Simulation summary

At the r2SCAN+rVV10 level, amorphous Si50Y29La21 oxide (remark: a learned potential made the glass) shows a phonon contribution to the entropy at room temperature of 2.21 k_B per atom and a ZPE of 81.9 meV atom⁻¹.
At the PBEsol+DMFT level, an ultrathin sheet of beta-TcCl3 (1 layer) shows an electronic specific-heat coefficient γ of 29.252 mJ/(mol K²).
According to r2SCAN+rVV10, CaMgTe2 (space group R-3m) has a vib. entropy (50 K) of 22.0 J/(mol K), a vib. entropy (100 K) of 62.4 J/(mol K), a vib. entropy (200 K) of 121.2 J/(mol K), a vib. entropy (298 K) of 158.8 J/(mol K), a vib. entropy (600 K) of 227.2 J/(mol K) and a vib. entropy (1000 K) of 277.6 J/(mol K).
According to PBEsol with the coupling to phonons, kotulskite (PdTe) has a Sommerfeld coefficient of 5.78 mJ/(mol K²). As measured, it has a Sommerfeld coefficient of 6.3 mJ/(mol K²) (below 10 K, from the heat capacity, on a polycrystal).